Task: estimate the r2SCAN+D3(BJ) result for ilmenite-type ZnGeO3 in R-3.
Answer: theoretical widest DOS gap near the Fermi level EF 3.270 eV and theoretical gap between the highest occupied and lowest unoccupied levels 3.270 eV

Q: What does r2SCAN give for substitutional cadmium on the zinc site in ilmenite-type ZnTiO₃ (1/8 substitution)?
A: The theoretical widest DOS gap near the Fermi level EF is 3.495 eV and the theoretical gap between the highest occupied and lowest unoccupied levels is 3.495 eV.
As measured, undoped ZnTiO3 (R-3) has a band gap of 3.1 eV.

Q: What does RS-DDH give for Sb substituting for Bi in YBiO3 in R3c (1 in 6)?
A: The theoretical widest DOS gap near the Fermi level EF is 4.599 eV and the theoretical gap between the highest occupied and lowest unoccupied levels is 4.599 eV.
As measured, YBiO3 (defective fluorite-type cubic, Fm-3m) has a smallest direct gap of 3.6 eV (film, spectroscopic ellipsometry and optical transmission).

Task: estimate the HSE06 result for Li substituting for Na in Na2Ba2UO2S4 in P-1 (1 in 8) (remark: doubtful: this method may have relaxed the cell to another structure than the given one).
Answer: theoretical widest DOS gap near the Fermi level EF 2.730 eV and theoretical gap between the highest occupied and lowest unoccupied levels 2.730 eV